## Rb5TcO4F2 [Amm2]
HSE06 results
calculated E_gap: 2.36 eV

## Cs4MnFe3O8 [P4_2/m, no. 84]
HSE06 results
calculated E_gap: 2.67 eV

## wolframite-type InVO4 [P2/c, no. 13]
HSE12s results
calculated E_gap: 3.38 eV

## ZrTa3 [Fm-3m]
HSE06 results
calculated E_gap: 0.00 eV

## LaPd4CuSb2 [R-3m, no. 166]
r2SCAN results
calculated E_gap: 0.00 eV

## NaPbPdO4 [C2/c, no. 15]
r2SCAN results
calculated E_gap: 0.52 eV

## K3V(O2)4 [I-42m]
HSE06 results
calculated E_gap: 3.06 eV

## CoGa6O [P-1, no. 2]
r2SCAN results
calculated E_gap: 0.00 eV

## Li5YS4 [Immm]
r2SCAN results
calculated E_gap: 2.82 eV

## C20H28N4NiO14 [P-1, no. 2]
HSE06 results
calculated E_gap: 4.25 eV

## melilite-type Sr2CdGe2OS6
r²SCANh results
calculated E_gap: 3.62 eV
expt.: band gap = 3.13 eV (powder, 295 K, diffuse reflectance)

## LiHfS2 [R3m, no. 160]
r2SCAN results
calculated E_gap: 0.00 eV

## PtIr [Pmmn, no. 59]
r²SCAN+SOC results
calculated E_gap: 0.00 eV

## B7Bi3As2Sb2 [R3m, no. 160]
WC results
calculated E_gap: 0.26 eV

## Na3As-type Na3Sb, on the r2SCAN+rVV10 structure
G₀W₀@r²SCAN, plus r²SCAN's shift by spin-orbit coupling results
calculated E_gap: 1.32 eV
expt.: band gap = 1.1 eV (hexagonal, n-type photocathode)

## CsAg2CeF8 [I422, no. 97]
HSE06 results
calculated E_gap: 0.00 eV